r2SCAN+U+rVV10 predicts that VSrCsI6 (C2) has a field gradient Vzz (Cs) of -2.84 ×10²¹ V/m², a field gradient's asymmetry (Cs) of 0.42, a quadrupole coupling size (Cs) of 0.235 MHz, a highest NQR line (Cs) of 0.049 MHz, a field gradient Vzz (Sr) of 2.18 ×10²¹ V/m² and a field gradient's asymmetry (Sr) of 0.52. GGA-PBEsol predicts that ordered Cd0.5Hg0.5S (C2) ((010)-plane biaxial strain: +1.2%) has an energy relative to the unstrained cell of 1.515 meV/atom and a mean in-plane stress, positive in tension of 0.920 GPa. r2SCAN+D4+SOC gives Cu2AuPSe4 (I-42m) (remark: doubtful: the gap is so narrow that the bands may be crossed or inverted) a theoretical band gap of 0.1 eV. GGA-PBEsol gives La2VNiO6 (R-3) (remark: not the ground state) a volume of 12 Å³ per atom. HSE06 hybrid DFT predicts that Li2RbBrCl2 (Immm) (uniaxially strained by -0.8% along [010]) has a theoretical band gap of 6.1 eV. r2SCAN meta-GGA predicts that BiTaW2O10 (Amm2) has an electron density of states mass of 0.62 m_e, an effective density of conduction states at 300 K of 1.2e+19 per cm³, a distance to the next conduction band of 0.24 eV, a hole mass of 2.3 m_e, a hole density of states mass of 3.6 m_e and an effective density of valence states at 300 K of 1.7e+20 per cm³. rigid-ion Morse (force field) predicts that calcium orthogermanate (Fddd) has a lowest optical phonon at the zone centre (negative if imaginary) of 86.06 cm⁻¹. r2SCAN meta-GGA predicts that CaPO3 (P21/c) (at 600 K) has a frequency below which heat is carried (50%) of 56 cm-1 and a frequency below which heat is carried (90%) of 161 cm-1. r2SCAN meta-GGA predicts that Zn substituting for Al in Sc2VAlO6 (R3) (1 in 4) has a net spin moment of the cell of 7 μB and a largest spin moment on one atom of 1.586 μB. r2SCAN+rVV10 gives SnLiSbCl6 (P312) a hole mass (in the ab plane) of 1.0 m_e and a hole mass (along c) of 1.3 m_e. r2SCAN meta-GGA gives EuH2F4 (Fddd) an electrons per atom (filled shells, F 2p) of 5.0 and a band centre from the valence band top (filled shells, F 2p) of -8.08 eV. r2SCAN meta-GGA predicts that Ga3PtNi4 (Pmma) has a width of hyperbolic range of 0.00 eV and a mean interband ε2 from 800 to 2500 nm of 45. r2SCAN meta-GGA predicts that Au5Ag6Mg (C2/m) has a states at the Fermi level of 0.28 per eV per atom. B3LYP predicts that ilmenite sodium bismuthate has a volume of 15 Å³ per atom. As measured, NaBiO3 (R-3) has a volume of 14.30 Å³/atom (diffraction). GGA-PBEsol predicts that Al2B3N4Sb (Imm2) has a density of states within about 0.2 eV of the Fermi level of 0.142 states/eV per atom. GGA-PBEsol predicts that Y(In) in GaIn6N7 (R-3) (substituted fraction x = 1/12) has a density of states within about 0.4 eV of the Fermi level of 0.089 states/eV per atom. r2SCAN meta-GGA gives β-tungsten monoboride (+2.4% strain along [010], no Poisson relaxation) a lowest optical phonon at the zone centre (negative if imaginary) of 137.6 cm⁻¹. r2SCAN+rVV10 predicts that ordered Cs2AgSb0.5P0.5 (Amm2) has an electron mass (along c) of 0.39 m_e, an electron mass (along a) of 0.40 m_e and an electron mass (along b) of 0.56 m_e. r2SCAN+rVV10 gives Hf2Te3 (C2/m) an absorption of a small sphere in water (400 to 700 nm) of 15 μm²/μm³ and an absorption of a small sphere in water (700 to 1350 nm) of 7.3 μm²/μm³. r2SCAN meta-GGA predicts that Pa2CsO6 (Fd-3m) has a magnetisation of 0.063 T and a spin polarisation at Fermi level of -85 %. HSE06 with spin–orbit coupling predicts that electrons in BaSrAg2S2F2 (P4mm) has a Seebeck coefficient at 900 K (doping 1e+18 per cm³) of -520 μV/K, a Seebeck coefficient at 900 K (doping 1e+19 per cm³) of -324 μV/K and a Seebeck coefficient at 900 K (doping 1e+20 per cm³) of -146 μV/K. SevenNet-0 (machine-learned potential) gives InAgNiCu (Pmm2) a volume of 15 Å³ per atom. r2SCAN meta-GGA predicts that BiLa4Se3 (Pmmm) has a theoretical band gap of 0.0 eV. r2SCAN meta-GGA predicts that InAu3Mg2Gd3 (Amm2) has a field gradient Vzz (Mg) of 0.30 ×10²¹ V/m², a field gradient's asymmetry (Mg) of 0.08, a quadrupole coupling size (Mg) of 1.44 MHz, a highest NQR line (Mg) of 0.432 MHz, a field gradient Vzz (In) of -6.26 ×10²¹ V/m² and a field gradient's asymmetry (In) of 0.56. r2SCAN+rVV10 gives AgAsSe (Pnma) a permittivity at 633 nm (ε1) of 11 and a permittivity at 633 nm (ε2) of 6.2. r2SCAN+rVV10 with HSE06 band edges gives V(Cd) in BeCd3Se4 (P-43m) (remark: further charges may be stable) a unpaired electrons (charge +2) of 0.00, a unpaired electrons (charge 0) of 0.00, a unpaired electrons (charge -1) of 1 and a unpaired electrons (charge -2) of 0.00. r2SCAN+rVV10 with HSE06 band edges gives O(P) in ZnCaBaP2 (Cmc2_1) (on the 4a site, fractional coordinates 0, 0.45, 0.51) a transition level above valence band (+1/0) of 1.18 eV and a transition level below conduction band (+1/0) of 0.02 eV. r2SCAN+rVV10 predicts that ReTlCl4 (P-1) has a mean Bader basin volume (Tl) of 30.3 Å³, a mean Bader basin volume (Re) of 15.1 Å³ and a mean Bader basin volume (Cl) of 27.6 Å³. SevenNet-0 (machine-learned potential) gives AuIrRh2Mg4 (R-3m) a bulk modulus of 114 GPa. PBEsol+U gives Ge(As) in ordered ZnSiP1.5As0.5 (C2) (substituted fraction x = 1/4) (remark: doubtful) a net spin moment of the cell of 0.071 μB and a largest spin moment on one atom of 0.018 μB. r2SCAN with HSE06 band edges gives H(i) in zinc silicate (I-42d) (under the most favorable growth conditions for the defect) a formation energy with Fermi level at valence band top (charge +1) of -1.92 eV and a formation energy with Fermi level at valence band top (charge -1) of 6.17 eV. r2SCAN+rVV10 gives PbLiCsSe2 (C2/m) an electron mass (along b) of 0.23 m_e, an electron mass (at 27° from [101]) of 0.83 m_e and an electron mass (at 3° from [10−1]) of 1.2 m_e.